DFT results

Sc3Pd12Cu [P4/mmm] was studied in r2SCAN meta-GGA, where its energy above hull equals 19 meV/atom, its cohesive energy equals 4.73 eV/atom, its states at Fermi level equals 0.82 per eV per atom, its unenhanced Sommerfeld coefficient equals 31.0 mJ/(mol K²) and its density equals 9.99 g/cm³.
MnNi4 [I4/m] was studied in r2SCAN, quasi-harmonic to first order, at constant pressure, with the electrons' part, if any, where its heat capacity at constant pressure at 300 K by r2SCAN equals 120.0 J/(mol K).
Within r2SCAN meta-GGA, MnFe6Ga6 [Immm] is found to have an energy above hull of 0.0 meV/atom, a cohesive energy of 3.86 eV/atom, a states at Fermi level of 0.33 per eV per atom, an unenhanced Sommerfeld coefficient of 10.0 mJ/(mol K²) and a density of 7.53 g/cm³.
t-hafnium oxide (HfO2) was studied in r2SCAN meta-GGA, where its lowest optical phonon at the zone centre (negative if imaginary) equals 69.00 cm⁻¹, its mean linear thermal expansion coefficient at 300 K equals 10.05 10⁻⁶/K, its thermal expansion coefficient across the c axis at 300 K equals 8.413 10⁻⁶/K, its thermal expansion coefficient along the c axis at 300 K equals 13.31 10⁻⁶/K, its mean Grüneisen parameter at 300 K equals 2.090 and its heat capacity at constant pressure at 300 K equals 57.48 J/(mol K). Experimentally, HfO2 (P21/c) has a heat capacity of 60.3 J/(mol K) (298.15 K, evaluated compilation). Experimentally, HfO2 (monoclinic, P21/c) has a linear thermal expansion coefficient of 6.5 10⁻⁶/K (273 to 673 K) and a linear thermal expansion coefficient of 6.4 10⁻⁶/K (ceramic, mean up to the stated temperature). Experimentally, HfO2 (phase not stated) has a linear thermal expansion coefficient of 6.3 10⁻⁶/K.